crystal; symmetry; system; functional; remark; result; experiment
tetragonal WLi₄O₅; I4, No. 79; -; hybrid DFT (HSE06); -; calculated least direct gap 4.91 eV; WLi4O5 (P-1): band gap = 4.12 eV (powder, UV-Vis diffuse reflectance)
hexagonal PdCaP; P6₃/mmc, No. 194; -; DFT (r2SCAN); -; "least plasma energy over polarisations 1.54 eV; share of sunlight that a flat surface absorbs 46 %; plasmonic quality −ε1/ε2 at 800 nm 0.24; reflectance at 800 nm 67 %; transmittance of daylight through a film 10 nm thick 42 %; contrast of the reflectance between polarisations at 800 nm 44 points"; -
Li2Tl2SnTe4; Fmm2; -; G₀W₀@HSE06; -; "least direct gap by G0W0 from HSE06 1.62 eV; excess of the least direct gap over the band gap by G0W0 from HSE06 0.05 eV"; -
tetragonal Al₅RuW₂; P4/mmm, No. 123; -; DFT-PBEsol; -; lowest optical phonon at the zone centre (negative if imaginary) 55.50 cm⁻¹; -
WSe₂ grown at 1100 °C (anion share 0.5) with Ta at a doping level of 10^20.65 cm⁻³; -; -; r²SCAN; -; "log10 of the holes per cm³ 20.65; acceptor level 0.0911 eV; log10 of the solubility per cm³ 21.02; supersaturation -0.254 eV"; -
RuI3; Pmmn; -; r²SCAN+rVV10; -; net magnetic moment 0.00 μB/atom; -
orthorhombic Ti₇Hf₆B₁₆; Imm2, No. 44; -; PBEsol, quasi-harmonic to first order; -; "mean linear thermal expansion at 300 K by PBEsol 5.7 10⁻⁶/K; mean linear thermal expansion from 300 to 1000 K by PBEsol 7.2 10⁻⁶/K; mean Grüneisen parameter at 300 K by PBEsol 1.32"; -
Cs2PbBr2Cl4; I4/mmm; -; hybrid DFT (HSE06); -; calculated band gap 1.76 eV; -
EuZr2NbN4; R-3m; -; DFT (r2SCAN); -; bulk modulus 223 GPa; -
wurtzite-derived beryllium silicon nitride; -; -; hybrid DFT (HSE06); -; calculated least direct gap 6.67 eV; -
chalcopyrite NaPN₂; I-42d, No. 122; under biaxial strain of +3% in the (001) plane; PET-OMAD-S (machine-learned potential); -; "mean lattice thermal conductivity at 300 K 15.23 W/(m K); lattice thermal conductivity across the c axis at 300 K 17.34 W/(m K); lattice thermal conductivity along the c axis at 300 K 11.00 W/(m K); mean lattice thermal conductivity at 300 K with a single isotope of each element 15.23 W/(m K)"; -
tetragonal NiTi₂; I4/mmm, No. 139; -; DFT (r2SCAN); -; width of the middle 80% of the filled Ni d states 2.19 eV; -
trigonal SnPbAg₄Te₄; P-3m1, No. 164; -; HSEsol; -; "calculated least direct gap 1.01 eV; density 7.78 g/cm³; energy above competing phases 6 meV/atom"; -
orthorhombic Hf₂S (dihafnium sulfide); Cmcm, No. 63; Br-for-S substitution, -0.75% biaxial strain in the (11-20) plane, 1/8 doping; DFT-PBE; -; substitution energy 2.60 eV; -
Li2CuP; P63/mmc; -; DFT (r2SCAN); -; "density 3.37 g/cm³; energy above competing phases -56 meV/atom; cohesive energy 3.24 eV/atom; states at Fermi level 0.09 per eV per atom"; -
CdHgS2; R3m; -; PET-OMAD-S (machine-learned potential); without LO-TO splitting; highest zone-center phonon frequency 290 cm-1; -
tetragonal Al₂GaP₂N; I-4m2, No. 119; -; PET-OMat-S+D3(BJ) (machine-learned potential); -; "lowest optical phonon at the zone centre (negative if imaginary) 104.0 cm⁻¹; mean lattice thermal conductivity at 300 K 29.70 W/(m K); lattice thermal conductivity across the c axis at 300 K 34.36 W/(m K); mean lattice thermal conductivity at 300 K with a single isotope of each element 30.29 W/(m K)"; -
UB2C; R-3m; -; DFT (r2SCAN); -; energy given off in reacting with ice 2.45 eV per molecule; -
KAlSeCl2; Ima2; -; DFT (r2SCAN); -; calculated least direct gap 3.78 eV; -
orthorhombic YbKCl₃; Pnma, No. 62; -; DFT-PBE; -; "density 3.55 g/cm³; energy above competing phases -25 meV/atom; cohesive energy 3.57 eV/atom"; -
orthorhombic TaTiSiGe (100); Pmn2₁, No. 31; 3.5 Å thick film; revPBE; doubtful: it includes the strain energy of another functional's geometry; surface energy 1.55 J/m2; -
monoclinic GaLi₅S₄; P2₁/m, No. 11; -; hybrid DFT (HSE06); -; calculated least direct gap 4.18 eV; -
trigonal Zr₂CB; P-3m1, No. 164; -; DFT-PBEsol; -; "density of states within about 0.2 eV of the Fermi level 0.411 states/eV per atom; mean Fermi velocity 5.166 10⁵ m/s; shear modulus (Hill average) 113.2 GPa; Young's modulus (Hill average) 285.7 GPa; elastic constant C11 318.2 GPa; elastic constant C12 125.8 GPa"; -
rhombohedral Sc₂Te₃ (scandium(III) telluride); R-3m, No. 166; two-dimensional (2D) nanosheet, number of layers: 3; PBE+D3(BJ); -; cleavage energy 0.46 J/m2; -
hexagonal Sr₂BN₂I; P-6m2, No. 187; -; hybrid DFT (HSE06); -; calculated least direct gap 4.11 eV; -
monoclinic CsSbO₂; C2/c, No. 15; temperature: 300, bands: hse06, doping: 19; Boltzmann transport at a constant relaxation time (r²SCAN's bands fitted to HSE06's, with spin-orbit coupling); -; "Seebeck coefficient with 10¹⁹ electrons per cm³ at 300 K from the bands alone -353 μV/K; conductivity mass with 10¹⁹ electrons per cm³ at 300 K 0.93 mₑ; complexity factor with 10¹⁹ electrons per cm³ at 300 K 2.2; peak power factor with electrons at 300 K for 10 fs 9.4 μW/(cm K²); peak power factor with electrons at 300 K for 10 fs along the best axis 13.1 μW/(cm K²); ratio of the best axis's peak power factor with electrons at 300 K to the worst axis's at that doping 2.0"; -
rhombohedral Hg₂Ni₃S₂; R-3m, No. 166; -; DFT-PBEsol; -; phonon-limited resistivity at 300 K 19.8 μΩ cm; -
tetragonal CuUAs₂ (112); P4/nmm, No. 129; -; RPBE; -; adsorption energy of H by RPBE -0.63 eV; -
Cu2ZnSiTe4; Pmm2; -; r²SCAN+rVV10; -; "density 5.77 g/cm³; energy above competing phases 41 meV/atom; cohesive energy 3.27 eV/atom; states at Fermi level 0.10 per eV per atom"; Cu2ZnSiTe4 (tetragonal): density = 5.795 g/cm³ (from X-ray cell)
ThRh2Ge2; I4/mmm; -; DFT (r2SCAN); -; "logarithmic mean energy of the phonons that couple in r2SCAN 15.3 meV; London penetration depth without defects in r2SCAN 63 nm; coherence length without defects in r2SCAN 324 nm; spread of the superconducting gap over the Fermi surface in r2SCAN 54 %; product of λ and the phonons' mean square energy in r2SCAN 173 meV²"; -
zinc-blende aluminum arsenide; -; -; RPBE+D3; -; calculated band gap 1.55 eV; band gap = 2.16 eV (approximate)
cubic VTa; Pm-3m, No. 221; -; PET-OMAD-S (machine-learned potential); -; "transverse speed of sound in a polycrystal 1.412 km/s; elastic Debye temperature 192.4 K"; Ta0.5V0.5 (alloy, Im-3m): Debye temperature = 273 K (calorimetric, low-temperature specific heat)